Calculated properties

When CuAlTe₂ (I4̄2d) is calculated with DFT (PBEsol), the average linear thermal expansion coefficient at 300 K is 6.791 10⁻⁶/K, the mode-averaged Grüneisen parameter at T = 300 K is 0.814, the CP(T = 300 K) is 94.20 J/(mol K) and the absolute entropy at 298.15 K is 150.48 J/(mol K). Experiment gives it a linear thermal expansion coefficient of 9.13 10⁻⁶/K (chalcopyrite, powder, 298 K, average over directions, (2a+c)/3, X-ray diffraction). When Ru₂HfSi (P4/mmm) is calculated with PET-OMAD-S (machine-learned potential), the average linear thermal expansion coefficient at 300 K is 7.376 10⁻⁶/K, the mode-averaged Grüneisen parameter at T = 300 K is 1.961, the CP(T = 300 K) is 92.88 J/(mol K) and the absolute entropy at 298.15 K is 112.72 J/(mol K). We ran DFT (r2SCAN) on Cd₂SiGeP₄ (I4̄) and found that its average linear thermal expansion coefficient at 300 K is 4.972 10⁻⁶/K, its mode-averaged Grüneisen parameter at T = 300 K is 0.709, its CP(T = 300 K) is 174.48 J/(mol K) and its absolute entropy at 298.15 K is 224.88 J/(mol K). When zinc-blende GaN (F4̄3m) (12 GPa) is calculated with DFT (r2SCAN), the average linear thermal expansion coefficient at 300 K is 2.397 10⁻⁶/K, the mode-averaged Grüneisen parameter at T = 300 K is 0.685, the CP(T = 300 K) is 33.66 J/(mol K) and the absolute entropy at 298.15 K is 30.58 J/(mol K). Measurements on GaN (P63mc) at ambient pressure find a heat capacity of 36 J/(mol K) and a standard entropy of 36.5 J/(mol K) (powder, 298 K, heat-capacity calorimetry). Measurements on GaN (hexagonal, P63mc) at ambient pressure find a linear thermal expansion coefficient of 5.59 10⁻⁶/K (used for in-plane mismatch). We ran DFT (PBEsol) on BaSr₃Si₈ (R32) and found that its average linear thermal expansion coefficient at 300 K is 11.00 10⁻⁶/K, its mode-averaged Grüneisen parameter at T = 300 K is 1.266, its CP(T = 300 K) is 275.4 J/(mol K) and its absolute entropy at 298.15 K is 378.4 J/(mol K). When YCu (Pm3̄m) is calculated with DFT (r2SCAN), the average linear thermal expansion coefficient at 300 K is 13.09 10⁻⁶/K, the mode-averaged Grüneisen parameter at T = 300 K is 1.483, the CP(T = 300 K) is 50.30 J/(mol K) and the absolute entropy at 298.15 K is 85.96 J/(mol K). We ran PET-OMAD-S (machine-learned potential) on wurtzite BeS (P63mc) and found that its average linear thermal expansion coefficient at 300 K is 5.158 10⁻⁶/K, its mode-averaged Grüneisen parameter at T = 300 K is 0.677, its CP(T = 300 K) is 36.26 J/(mol K) and its absolute entropy at 298.15 K is 30.68 J/(mol K). When BeS (F-43m) is measured, the heat capacity is 34 J/(mol K) (298 K). When BeS (cubic, F-43m) is measured, the standard entropy is 34 J/(mol K). When CsCl-type YAg is calculated with PET-OMAD-S (machine-learned potential), the average linear thermal expansion coefficient at 300 K is 16.30 10⁻⁶/K, the mode-averaged Grüneisen parameter at T = 300 K is 1.875, the CP(T = 300 K) is 50.22 J/(mol K) and the absolute entropy at 298.15 K is 91.74 J/(mol K).